First-principles data

With HSE06+D3(BJ), we obtain for ikunolite (Bi$_4$S$_3$) a density of electronic states g(E) within roughly 0.4 eV on either side of the Fermi level of 0.140 states/eV per atom. With DD-r2SCANH, we obtain for alpha-caesium antimony chloride (space group P-3m1) (on the lattice of Cs3As2Cl9) a calculated smallest direct gap of 3.823 eV. As measured, unstrained Cs3Sb2Cl9 (orthorhombic beta phase, Pnma) has an optical gap of 2.98 eV (UV-vis diffuse reflectance). Calculations on AgCuGa2 (space group Pmm2) with r2SCAN+rVV10 yield a volume per atom of 15.1 Å^3/atom. Calculations on Ba1 Ca1 Cl8 Pb2 (space group Pmmm) with r2SCAN+rVV10 yield an electron DOS effective mass of 0.48 m_e, a N$_c$ at 300 K of 8.5e+18 cm^-3, a ΔE to next CB of 1.33 eV, an effective mass (holes) of 1.6 m_e, a density of states effective mass of holes of 2.0 m_e and a hole effective density of states (Nv) at 300 K of 7.3e+19 cm^-3. With r2SCAN+rVV10 shifted to the HSE06 gap, we obtain for RbErSnTe3 (space group P21/m) a n(0) of 2.89, an optical dielectric constant of 8.37, an optical constant n at 589 nm of 3.03, an optical anisotropy Δn in the long-wavelength limit of 0.590, a birefringence at 589 nm of 0.503 and a direct absorption edge (α = 1 μm⁻¹) of 1.46 eV. Calculations on F6 In1 Na1 Rb2 (space group I4/m) (+2.4% biaxial strain in the (110) plane) with HISS+SOC yield a calculated smallest direct gap of 8.767 eV. Calculations on Ba1 Ge2 Mg4 Si1 (space group P4/mmm) with DFT-PBEsol yield a calculated VBM–CBM gap of 0.00 eV. With DFT-r2SCAN, we obtain for Fe1 Ge2 Zr1 (space group Pbam) a Bader partial charge averaged over Zr sites of 1.45 e, a Bader partial charge averaged over Fe sites of 0.09 e and a Bader partial charge averaged over Ge sites of -0.77 e. With DFT-r2SCAN, we obtain for CdS (space group P3121) a lowest optical phonon frequency at Γ (imaginary shown as negative) of 31.78 cm^-1. Calculations on C$_{28}$H$_{37}$N$_3$O$_9$ (space group P1) with r2SCAN+rVV10 yield a ΔH$_f$ of -0.31 eV per atom. Calculations on C1 F5 Mn1 O3 Sr2 (space group P2$_1$/c) with r2SCAN+U yield a volume per atom of 13.4 Å^3/atom. With HISS, we obtain for Al3 As1 In2 P4 (space group R3m) a calculated smallest direct gap of 2.960 eV and a hole effective mass (harmonic mean over directions) of 0.307 m_e.